Calculated properties

## Ba4PIBr4 [Cm]
PBEsol results
average volume per atom: 40 Å³/atom

## CoMn2Ge [F-43m], at 8 GPa
SevenNet-l3i5 (machine-learned potential) results
average volume per atom: 11 Å³/atom

## Sc2CaS4 [Pnma]
r2SCAN results
average volume per atom: 21 Å³/atom
lab value: volume 20.63 Å³/atom (diffraction)

## HfScLa2As4 [P2/m]
r2SCAN results
average volume per atom: 24 Å³/atom

## Magnéli phase V5O9 [P-1]
r2SCAN+U results
average volume per atom: 10 Å³/atom
lab value: volume 10.09 Å³/atom (diffraction)

## GaHgLa [P63/mmc]
LDA results
average volume per atom: 24 Å³/atom

## SrAg3 [Pnma]
SOGGA results
average volume per atom: 22 Å³/atom

## Mg3Cu2In [P4/mmm]
PBEsol results
average volume per atom: 18 Å³/atom

## In3AlP2Sb2 [P3m1]
MS-PBEl results
average volume per atom: 29 Å³/atom

## Al7ZnBa2 [P-4m2]
r2SCAN results
average volume per atom: 23 Å³/atom

## CaBiAsO6 [P312]
BEEF-vdW results
average volume per atom: 14 Å³/atom

## Ga2Ti6As [P-62m]
PBEsol results
average volume per atom: 16 Å³/atom